Within r2SCAN+rVV10, Rb2MgCl4 (I4/mmm) is found to have a ρ of 2.84 g/cc, a decomposition energy (negative if stable) of -3 meV/atom and a cohesive energy (E_coh) of 3.56 eV per atom. HfInB (P-3m1) was studied in r2SCAN, where its E_form equals -0.6 eV per atom. Within PBEsol, CaPt5 (P6/mmm, No. 191) is found to have a bulk modulus of 193 GPa. Within r2SCAN, Li3BiBr6 (R3) is found to have a static εr of 16. Within PBEsol, L10 titanium aluminide (at a pressure of 20 GPa) is found to have a lowest q = 0 optical phonon frequency ν_opt (minus sign if imaginary) of 320.6 cm^-1, a basal-plane resistivity due to electron-phonon scattering at 300 K of 13.52 μΩ-cm, a phonon resistivity ρph parallel to c at T = 300 K of 24.75 μΩ-cm, a total EPC strength λ of 0.459 and an electronic MFP λe (T = 300 K) of 5.662 nm. In experiments on TiAl (phase not stated) at ambient pressure, the resistivity is 48.5 μΩ cm (fused sample). Within r2SCAN, at 300 K with vibrations, LiNi2Ga3 (P-3m1, No. 164) is found to have a mean atomic volume at T = 300 K (r²SCAN, lattice vibrations included) of 12.48 A^3/atom. RbCdSb (P63/mmc) was studied in r2SCAN+rVV10, where its magnetic moment equals 0.0 μ_B/atom. Within r2SCAN, NiAs-type PtPb is found to have a volume of 22 A^3/atom. In the lab, PtPb (P63/mmc) shows a volume of 21.49 Å³/atom (diffraction). Within PBE, CsCl-type RuSi (Pm-3m) (remark: without LO-TO splitting) is found to have a top zone-centre optical mode of 222 cm^-1. MgCd2CoO4 (Cm, No. 8) was studied in PBEsol, where its average DOS within approximately ±0.4 eV of the Fermi level equals 0.329 states/eV per atom and its maximum spin magnetic moment on a single atom equals 2.223 Bohr magnetons. Within PBE, NaZrSiN3 (Cmcm, No. 63) is found to have an E_form of -0.9 eV per atom. Within HSE06, Tl6PbI10 (P-31c, No. 163) is found to have a calculated electronic band gap of 1.6 eV.